CaAl2As2 in R-3m by r2SCAN meta-GGA (remark: without LO-TO splitting) -> highest Γ-point phonon frequency 430 1/cm
FeWB4 in Immm, no. 71 by r2SCAN meta-GGA (remark: doubtful; without LO-TO splitting) -> highest Γ-point phonon frequency 878 1/cm
Ba2CaLaSb2 in P-4m2, no. 115, using the Ba2CaScSb2 cell parameters by HSE06 hybrid DFT (remark: without LO-TO splitting) -> highest Γ-point phonon frequency 177 1/cm
CrRh6Ag in P4/mmm, no. 123 by SevenNet-l3i5 (machine-learned potential) (remark: without LO-TO splitting) -> highest Γ-point phonon frequency 224 1/cm
Mg3Hg2ZnTe6 in P3m1 by DFT (PBEsol) (remark: without LO-TO splitting) -> highest Γ-point phonon frequency 276 1/cm
InAu2Bi in Pm, no. 6, under 8 GPa by r2SCAN meta-GGA (remark: without LO-TO splitting) -> highest Γ-point phonon frequency 141 1/cm
CoAuBi3 in P2_1/m, no. 11 by HSE06 hybrid DFT (remark: without LO-TO splitting) -> highest Γ-point phonon frequency 232 1/cm
ReMoB2 in Amm2, no. 38, using the ReCrB2 cell parameters by r2SCAN meta-GGA (remark: without LO-TO splitting) -> highest Γ-point phonon frequency 822 1/cm
wurtzite CdTe in P63mc, +3% shear strain between [11-20] and [1-100] by r2SCAN meta-GGA (remark: without LO-TO splitting) -> highest Γ-point phonon frequency 142 1/cm; vs experiment: unstrained CdTe (F-43m): highest zone-centre phonon 141 cm⁻¹ (Raman scattering)
B-Nb2O5 in C2/c by DFT (PBEsol) (remark: without LO-TO splitting) -> highest Γ-point phonon frequency 922 1/cm; vs experiment: highest zone-centre phonon 935 cm⁻¹ (B, 298 K)
spinel zinc thiochromite by HSE06+D3 (remark: D3 may have made this false; without LO-TO splitting) -> highest Γ-point phonon frequency 398 1/cm
monoclinic copper niobate in P2_1/c, no. 14 by r2SCAN+U (remark: without LO-TO splitting) -> highest Γ-point phonon frequency 879 1/cm
HfTi2Li3 in P4/mmm, no. 123 by r2SCAN meta-GGA (remark: without LO-TO splitting) -> highest Γ-point phonon frequency 421 1/cm
Hf3TiCN3 in Pm-3m, no. 221 by r2SCAN meta-GGA (remark: without LO-TO splitting) -> highest Γ-point phonon frequency 606 1/cm
ZrNiGeSi in Pmn2_1, no. 31 by DFT (PBEsol) (remark: without LO-TO splitting) -> highest Γ-point phonon frequency 356 1/cm
Ge3Si7 in Imm2, +1% uniaxial strain along [010] by GFN1-xTB (tight binding) (remark: without LO-TO splitting) -> highest Γ-point phonon frequency 439 1/cm; vs experiment: Ge3Si7 (alloy, Fd-3m): highest zone-centre phonon 499 cm⁻¹ (film, Raman)
AlLa2Y in P4/mmm, no. 123, using the MgLa2Y cell parameters by DFT (PBEsol) (remark: without LO-TO splitting) -> highest Γ-point phonon frequency 158 1/cm
CdGeAsSb in Cc, no. 9 by GAM (remark: without LO-TO splitting) -> highest Γ-point phonon frequency 220 1/cm
Mg2CdNi3Zn2 in Immm, no. 71 by r2SCAN meta-GGA (remark: without LO-TO splitting) -> highest Γ-point phonon frequency 310 1/cm
Sc4BSe3 in Cmmm, no. 65 by MACE-MPA-0 (machine-learned potential) (remark: without LO-TO splitting) -> highest Γ-point phonon frequency 470 1/cm
CuAsO2 in C2 by r2SCAN meta-GGA (remark: without LO-TO splitting) -> highest Γ-point phonon frequency 772 1/cm
Zn4MnSe4Te in I-4, no. 82 by DFT (PBEsol) (remark: without LO-TO splitting) -> highest Γ-point phonon frequency 227 1/cm
In4N2PSb in P3m1, no. 156, (0001) biaxial strain, ε_∥ = -3%, ε_⊥ = 0 by CHGNet 0.3.0 (machine-learned potential) (remark: doubtful: it relaxed to a cell whose proportions differ from the given one's by over 8%; without LO-TO splitting) -> highest Γ-point phonon frequency 399 1/cm
Ti3Co2Cu in P-3m1, no. 164 by EAM (force field) (remark: without LO-TO splitting) -> highest Γ-point phonon frequency 270 1/cm